First-principles data

With r2SCAN, we obtain for MgCaLiSiN3 in C2/m, monoclinic an energy above hull of 3 meV/atom, a cohesive energy of 4.69 eV/atom and a density of 2.90 g/cm³.
With r2SCAN, we obtain for LaBa2AsO6 in Fm-3m, cubic a rms displacement along one axis at 0 K (Ba) of 0.038 Å, a rms displacement along one axis at 0 K (La) of 0.030 Å, a rms displacement along one axis at 0 K (As) of 0.032 Å and a rms displacement along one axis at 0 K (O) of 0.062 Å.
Calculations on ZnPaBaP3 in P21/m, monoclinic with r2SCAN+rVV10 yield a band centre from the valence band top (filled shells, Zn 3d) of -6.70 eV, an electrons per atom (filled shells, P 3p) of 4.1 and a band centre from the valence band top (filled shells, P 3p) of -1.57 eV.
With HSE06, we obtain for CaAl2O4 (monocalcium aluminate) in P21/m, monoclinic a lattice constant a of 5.548 Å, a lattice constant b of 3.767 Å and a lattice constant c of 7.044 Å. In experiments on it, a = 5.556, b = 3.763, c = 7.056 Å (on the paper's own axes).